Computed values

| Compound | Symmetry | Case | Method | Result | experiment |
|---|---|---|---|---|---|
| La2MgMnSe5 | Cmc21 | - | r2SCAN | shear modulus G 28.6 GPa; E 74.5 GPa; Poisson's ratio σ 0.30; crystallographic density D_x 5.60 g/cm³; bulk modulus (K) 62.2 GPa; universal anisotropy index (5G_V/G_R + K_V/K_R − 6) 0.12 | - |
| IrRhAl4(010) slab | C2/m, monoclinic | 5.4 Å thin film | r2SCAN | mean nearest-neighbour (NN) spacing 2.575 Å; film thickness measured between the outermost atomic centers 3.519 Å; min. internuclear distance 2.500 Å | - |
| HfSiO4 (hafnium orthosilicate) | I41/amd, tetragonal | +1% (110) biaxial strain | LDA | volume 10.6 Å3/atom | unstrained HfSiO4 (I41/amd): volume 10.73 Å³/atom (diffraction) |
| NaAgBe2Cl6 | C2/c, monoclinic | - | r2SCAN shifted to the HSE06 gap | optical absorption edge at 1 μm⁻¹ (direct transitions only) 5.76 eV; calculated E_onset − E_g 0.54 eV; optical absorption edge at 10 μm⁻¹ (direct transitions only) 7.08 eV; absorption coefficient at 589 nm from direct transitions 0.00 per μm; ideal PCE at 0.5 μm absorber thickness (direct transitions only) 0.0 % | - |
| AgTeO4 | C2/c | - | r2SCAN | Ag-site V_zz 4.48 ×10²¹ V/m²; quadrupole asymmetry parameter for silver 0.48; Te-site V_zz -6.00 ×10²¹ V/m²; quadrupole asymmetry parameter for tellurium 0.90 | - |
| Co2AlO4 | Imma | - | r2SCAN+U | rms vibrational amplitude of cobalt along a single axis at T = 0 K 0.035 Å; rms vibrational amplitude of aluminum along a single axis at T = 0 K 0.042 Å; rms vibrational amplitude of oxygen along a single axis at T = 0 K 0.048 Å | - |
| P63mc CdS(0001)B on F-43m InAs(111)A | - | - | r2SCAN+rVV10 with HSE06 band edges | valence band offset E_v(CdS) − E_v(InAs) -1.56 eV; conduction band offset E_c(CdS) − E_c(InAs) 0.342 eV | - |
| Ce2Ir3Be | R-3m | - | r2SCAN | abs(m_spin) on Ce (SOC) 0.27 Bohr magnetons; net spin magnetisation including spin-orbit coupling 0.61 μB per formula unit | - |